DFT results

At the r2SCAN+D3(BJ)-ATM level, chalcostibite CuSbS2 (-2.4% isotropic strain within the (001) plane) shows a mean atomic volume of 20 Å³ per atom. Experimentally, unstrained CuSbS2 (Pnma) has a volume of 20.69 Å³/atom (diffraction). At the DFT (PBEsol) level, tetragonal CuInSn (P4mm) shows a mean atomic volume of 20 Å³ per atom. At the r2SCAN meta-GGA level, tetragonal MgZr6Zn (P4/mmm) shows a mean atomic volume of 21 Å³ per atom. At the r2SCAN meta-GGA level, Ag2SbGaSe4 (C2) shows a mean atomic volume of 28 Å³ per atom. According to r2SCAN meta-GGA, monoclinic MnNbRhSe4 (Cm) has a mean atomic volume of 21 Å³ per atom. At the r2SCAN meta-GGA level, trigonal Zr48C (P-31m) (spin-paired calculation) shows a mean atomic volume of 23 Å³ per atom. At the r2SCAN meta-GGA level, La4Sn2C (I4/mmm) shows a mean atomic volume of 32 Å³ per atom. At the r2SCAN meta-GGA level, NiRhZnGa (F-43m) shows a mean atomic volume of 13 Å³ per atom. At the DFT (PBEsol) level, LiZrPdIn (F-43m) shows a mean atomic volume of 17 Å³ per atom. According to r2SCAN+rVV10, LaCd2ZnP3 (P63/mmc) has a mean atomic volume of 23 Å³ per atom. According to r2SCAN meta-GGA, orthorhombic BaTa3Zn5 (Cmce) has a mean atomic volume of 19 Å³ per atom. According to r2SCAN+rVV10, Rb2TlSb (P21/m) has a mean atomic volume of 43 Å³ per atom. According to r2SCAN+D3(BJ), c-Zr3N4 (I-43d) has a mean atomic volume of 11 Å³ per atom. Experimentally, Zr3N4 (I-43d) has a volume of 10.94 Å³/atom (diffraction). At the SOGGA level, monoclinic La4PAsBiSb (P2/m) shows a mean atomic volume of 30 Å³ per atom. At the DFT (PBEsol) level, monoclinic ZrTi3Si4 (Pm) shows a mean atomic volume of 15 Å³ per atom. At the r2SCAN meta-GGA level, orthorhombic TlSn2Te3 (Immm) shows a mean atomic volume of 33 Å³ per atom. According to revTPSS, tetragonal BiOBr (P4/nmm) (remark: it relaxed far from the starting structure) has a mean atomic volume of 26 Å³ per atom. In experiments on BiOBr (P4/nmm), the volume is 20.64 Å³/atom (diffraction). At the r2SCAN+rVV10 level, Li3TlGa2O6 (P-31m) shows a mean atomic volume of 11 Å³ per atom. At the DFT-LDA level, CsKPdSi2 (P-6m2) shows a mean atomic volume of 38 Å³ per atom. According to r2SCAN meta-GGA, monoclinic V5Mn (C2/m) has a mean atomic volume of 13 Å³ per atom. At the r2SCAN+rVV10 level, tetragonal CeCu2Si2 (I4/mmm) shows a mean atomic volume of 16 Å³ per atom. When it is measured, the volume is 16.59 Å³/atom (198 K, diffraction). At the HSE06 hybrid DFT level, trigonal CdSbAs (P3m1) shows a mean atomic volume of 25 Å³ per atom. According to DFT-LDA, tetragonal Au2CuSn (P4/mmm) has a mean atomic volume of 17 Å³ per atom. According to r2SCAN+SOC, rhombohedral V2CGe (R-3m) has a mean atomic volume of 12 Å³ per atom.